Q: What does PET-OMat-S (machine-learned potential) give for SnIrHf in Pnma?
A: The Voigt–Reuss–Hill shear modulus is 37.26 GPa, the Hill-averaged Young's modulus is 100.6 GPa, the E − E(P-62m) is 178.3 meV atom⁻¹, the Poisson's ratio (Voigt–Reuss–Hill average) is 0.351, the isotropic aggregate VP is 3.438 km/s and the polycrystalline transverse sound velocity is 1.649 km/s.

Q: What does MACE-MPA-0 (machine-learned potential) give for Zn4In6Sr in P-6m2?
A: The Voigt–Reuss–Hill shear modulus is 7.81 GPa, the Hill-averaged Young's modulus is 21.90 GPa, the elastic stiffness c11 is 47.83 GPa, the elastic stiffness c12 is 34.51 GPa, the elastic stiffness c13 is 31.64 GPa and the elastic stiffness c33 is 47.00 GPa.

Task: estimate the r2SCAN meta-GGA result for NiCaBr6 in R-3.
Answer: Voigt–Reuss–Hill shear modulus 11.03 GPa, Hill-averaged Young's modulus 29.16 GPa, elastic stiffness c11 39.52 GPa, elastic stiffness c12 14.94 GPa and elastic stiffness c13 23.01 GPa

Task: estimate the PET-OMat-S (machine-learned potential) result for Cu2NiCo2 in R-3m.
Answer: Voigt–Reuss–Hill shear modulus 72.71 GPa, Hill-averaged Young's modulus 191.6 GPa, elastic stiffness c11 308.6 GPa, elastic stiffness c12 131.0 GPa, elastic stiffness c13 95.33 GPa and elastic stiffness c33 314.0 GPa

Q: What does MACE-MPA-0 (machine-learned potential) give for GaAl2P2Sb in Cm?
A: The Voigt–Reuss–Hill shear modulus is 37.27 GPa, the Hill-averaged Young's modulus is 95.93 GPa, the Poisson's ratio (Voigt–Reuss–Hill average) is 0.287, the calculated Vickers hardness (empirical relation) is 5.627 GPa, the isotropic aggregate VP is 5.859 km/s and the polycrystalline transverse sound velocity is 3.202 km/s.

Q: What does PET-MAD-S 1.6 (machine-learned potential) give for InIrS4 in P2/m (at the lattice parameters of IrAuS4)?
A: The Voigt–Reuss–Hill shear modulus is 37.83 GPa, the Hill-averaged Young's modulus is 92.50 GPa, the Poisson's ratio (Voigt–Reuss–Hill average) is 0.223, the isotropic aggregate VP is 4.077 km/s, the polycrystalline transverse sound velocity is 2.436 km/s and the Debye temperature from elastic constants is 301.4 K.

Task: estimate the DFT (PBEsol) result for In5P3Sb2 in R3m.
Answer: Voigt–Reuss–Hill shear modulus 24.18 GPa, Hill-averaged Young's modulus 63.10 GPa, elastic stiffness c11 89.15 GPa, elastic stiffness c12 38.99 GPa, elastic stiffness c13 31.50 GPa and elastic stiffness c33 102.9 GPa

Q: What does MACE-MPA-0 (machine-learned potential) give for AgAlTe2 in Amm2?
A: The Voigt–Reuss–Hill shear modulus is 8.76 GPa, the Hill-averaged Young's modulus is 24.13 GPa, the Poisson's ratio (Voigt–Reuss–Hill average) is 0.377, the isotropic aggregate VP is 2.970 km/s, the polycrystalline transverse sound velocity is 1.319 km/s and the Debye temperature from elastic constants is 139.4 K.

Q: What does EAM (force field) give for Ni4Ti in I4/m?
A: The Voigt–Reuss–Hill shear modulus is 61.47 GPa, the Hill-averaged Young's modulus is 162.7 GPa, the elastic stiffness c11 is 222.2 GPa, the elastic stiffness c12 is 107.2 GPa, the elastic stiffness c13 is 132.5 GPa and the elastic stiffness c33 is 190.2 GPa.

Q: What does MACE-MPA-0 (machine-learned potential) give for Au5Os in Cmmm?
A: The Voigt–Reuss–Hill shear modulus is 31.32 GPa, the Hill-averaged Young's modulus is 87.99 GPa, the Poisson's ratio (Voigt–Reuss–Hill average) is 0.405, the isotropic aggregate VP is 3.233 km/s, the polycrystalline transverse sound velocity is 1.293 km/s and the Debye temperature from elastic constants is 168.4 K.

Task: estimate the PET-OMAD-S (machine-learned potential) result for HfZrB4 in P6/mmm.
Answer: Voigt–Reuss–Hill shear modulus 206.0 GPa, Hill-averaged Young's modulus 472.1 GPa, elastic stiffness c11 526.8 GPa, elastic stiffness c12 50.05 GPa, elastic stiffness c13 123.4 GPa and elastic stiffness c33 362.6 GPa
In the lab, HfZrB4 (alloy, P6/mmm) shows a Young's modulus of 528.2 GPa (98% dense, micro-indentation).

Q: What does MACE-MPA-0 (machine-learned potential) give for Y6CAs2S3 in C2/m?
A: The Voigt–Reuss–Hill shear modulus is 54.89 GPa, the Hill-averaged Young's modulus is 133.6 GPa, the Poisson's ratio (Voigt–Reuss–Hill average) is 0.217, the isotropic aggregate VP is 5.508 km/s, the polycrystalline transverse sound velocity is 3.312 km/s and the Debye temperature from elastic constants is 389.9 K.

Task: estimate the CHGNet 0.3.0 (machine-learned potential) result for NiLaO6Br in P312 (remark: not the ground state).
Answer: Voigt–Reuss–Hill shear modulus 31.81 GPa, Hill-averaged Young's modulus 88.17 GPa, elastic stiffness c11 184.2 GPa, elastic stiffness c12 116.9 GPa, elastic stiffness c13 101.3 GPa and elastic stiffness c33 158.2 GPa

Q: What does PET-OMat-S (machine-learned potential) give for SnPb2ZnSe2S2 in P2_1/m?
A: The Voigt–Reuss–Hill shear modulus is 11.51 GPa, the Hill-averaged Young's modulus is 29.22 GPa, the ω_max(Γ) of the simulation cell is 270.6 1/cm, the Poisson's ratio (Voigt–Reuss–Hill average) is 0.269, the isotropic aggregate VP is 2.450 km/s and the polycrystalline transverse sound velocity is 1.377 km/s.

Q: What does PET-OMAD-S (machine-learned potential) give for Sr2Ir in I4/mcm?
A: The Voigt–Reuss–Hill shear modulus is 24.36 GPa, the Hill-averaged Young's modulus is 61.58 GPa, the E − E(Fm-3m) is -42.19 meV atom⁻¹, the Poisson's ratio (Voigt–Reuss–Hill average) is 0.264, the isotropic aggregate VP is 3.264 km/s and the polycrystalline transverse sound velocity is 1.848 km/s.

Q: What does MACE-MPA-0 (machine-learned potential) give for CoWSc in Imma?
A: The Voigt–Reuss–Hill shear modulus is 59.34 GPa, the Hill-averaged Young's modulus is 158.1 GPa, the Poisson's ratio (Voigt–Reuss–Hill average) is 0.332, the isotropic aggregate VP is 4.851 km/s, the polycrystalline transverse sound velocity is 2.433 km/s and the Debye temperature from elastic constants is 323.2 K.

Task: estimate the MACE-MPA-0 (machine-learned potential) result for AlZnAuCuSc4 in R3m (1/1 SL).
Answer: Voigt–Reuss–Hill shear modulus 39.91 GPa, Hill-averaged Young's modulus 101.9 GPa, ω_max(Γ) of the simulation cell 248.3 1/cm, Poisson's ratio (Voigt–Reuss–Hill average) 0.277, isotropic aggregate VP 4.695 km/s and polycrystalline transverse sound velocity 2.608 km/s

Q: What does PET-MAD-S 1.6 (machine-learned potential) give for Y2AuCd in Fm-3m?
A: The Voigt–Reuss–Hill shear modulus is 26.61 GPa, the Hill-averaged Young's modulus is 70.88 GPa, the elastic stiffness c11 is 95.57 GPa, the elastic stiffness c12 is 57.40 GPa, the elastic stiffness c44 is 33.25 GPa and the Poisson's ratio (Voigt–Reuss–Hill average) is 0.332.

Task: estimate the PET-MAD-S 1.6 (machine-learned potential) result for Ge3C in P3m1.
Answer: Voigt–Reuss–Hill shear modulus 59.11 GPa, Hill-averaged Young's modulus 146.9 GPa, elastic stiffness c11 164.6 GPa, elastic stiffness c12 49.74 GPa, elastic stiffness c13 50.16 GPa and elastic stiffness c33 236.7 GPa

Task: estimate the DFT (PBEsol) result for Mg2BaP2 in Fddd.
Answer: Voigt–Reuss–Hill shear modulus 18.68 GPa, Hill-averaged Young's modulus 50.15 GPa, Poisson's ratio (Voigt–Reuss–Hill average) 0.342, isotropic aggregate VP 4.852 km/s and polycrystalline transverse sound velocity 2.376 km/s

Task: estimate the PET-OMat-S (machine-learned potential) result for Fe2YGeSi in I4mm.
Answer: Voigt–Reuss–Hill shear modulus 65.46 GPa, Hill-averaged Young's modulus 167.0 GPa, elastic stiffness c11 216.2 GPa, elastic stiffness c12 66.16 GPa, elastic stiffness c13 96.74 GPa and elastic stiffness c33 167.9 GPa

Q: What does PET-OMat-S+D3(BJ) (machine-learned potential) give for Hf2SSe3 in P2/m?
A: The Voigt–Reuss–Hill shear modulus is 27.65 GPa, the Hill-averaged Young's modulus is 66.82 GPa and the Poisson's ratio (Voigt–Reuss–Hill average) is 0.208.

Q: What does PET-OMat-S (machine-learned potential) give for Pd2LaSrSb2 in P-3m1?
A: The Voigt–Reuss–Hill shear modulus is 22.45 GPa, the Hill-averaged Young's modulus is 60.30 GPa, the elastic stiffness c11 is 125.5 GPa, the elastic stiffness c12 is 84.60 GPa, the elastic stiffness c13 is 39.47 GPa and the elastic stiffness c33 is 63.12 GPa.

Task: estimate the SevenNet-l3i5 (machine-learned potential) result for SiW2AlC2 in P63/mmc.
Answer: Voigt–Reuss–Hill shear modulus 33.00 GPa, Hill-averaged Young's modulus 95.25 GPa, elastic stiffness c11 356.3 GPa, elastic stiffness c12 328.7 GPa, elastic stiffness c13 197.8 GPa and elastic stiffness c33 370.0 GPa